| Formula | Space group | System | Functional | Remark | Result | expt. |
|---|---|---|---|---|---|---|
| MgMo2O4 | #227 | pressurized to 12 GPa | PET-OMAD-S (machine-learned potential) | - | atomic volume 10.4 Å3/atom | - |
| Ga2TeS2 | Cc | Te vacancy, in the growth that favours it most | r²SCAN+rVV10 with HSE06 band edges | further charges may be stable | energy of formation for net charge -4 with the electron chemical potential at the VBM 11.13 eV | - |
| AuCuIn2 | #187 | - | LDA | - | calculated energy band gap 0.00 eV | - |
| Hf8N5 | #115 | - | r2SCAN | - | first-step mass gain due to Mg uptake 12.2 % | - |
| hexagonal SrAg5 (11-21)/M'-GdTaO4 (001) interface | - | - | r²SCAN+rVV10 | - | minimum interfacial distance 2.47 angstrom; dipole potential step across the interface -0.211 eV | - |
| AgInTe2 | I-42d | on the r2SCAN+rVV10 structure | HISS | - | calculated Eg (direct) 1.31 eV | smallest direct gap = 1.12 eV (300 K, absorption) |
| Hf2SnS5Se | #8 | - | HSE06+D3 | - | mean interatomic distance between hafnium and its 6 nearest neighbouring atoms 2.553 angstrom; mean interatomic distance between tin and its 6 nearest neighbouring atoms 2.603 angstrom | - |
| ScNbB4 | #71 | - | r2SCAN | - | Fermi-level density of states 0.13 per eV per atom | - |
| wurtzite SiC | - | native C interstitial (C_i), in the growth regime where the defect forms most readily | r²SCAN with HSE06 band edges | - | energy of formation for net charge +2 with the electron chemical potential at the VBM 4.01 eV; energy of formation for net charge +1 with the electron chemical potential at the VBM 4.86 eV; energy of formation for net charge 0 with the electron chemical potential at the VBM 6.34 eV; energy of formation for net charge -1 with the electron chemical potential at the VBM 9.12 eV; energy of formation for net charge -2 with the electron chemical potential at the VBM 12.10 eV | - |
| PrPaO4 | #141 | - | HSE06 with spin-orbit coupling where it matters, at 300 K | without spin-orbit coupling | electron density-of-states effective mass (HSE06) 5.34 m₀ | - |
| VGeO4 | #82 | uniaxial ε_[001] = -3%, ε⊥ = 0 | HSE06 | - | lowest ω_opt(Γ) (< 0 if imaginary) 133.9 cm^-1 | - |
| ordered MoS0.5Se0.5Te | - | neutral Se vacancy (V_Se) in a sheet, pure-element reservoirs, 36-atom supercell | r2SCAN | - | defect formation enthalpy ΔHf 3.00 eV | - |
| Li2CeBr6 | #162 | - | HSE06 | - | calculated energy band gap 2.58 eV | - |
| ordered CdSe0.6Te0.4 | #160 | uniaxial strain ε = +0.75% along [0001] | HSE06 | - | calculated energy band gap 0.95 eV | CdSe0.6Te0.4 (hexagonal, P63mc): band gap = 1.55 eV (film, optical absorption) |
| AuAsTe | Cm | (010) surface, 6.0 Å film | HSE06 | - | valence band maximum below the vacuum level 5.11 eV | - |
| ordered Sc0.75Al0.25N | #65 | - | PBEsol | - | atomic volume 10.5 Å3/atom | - |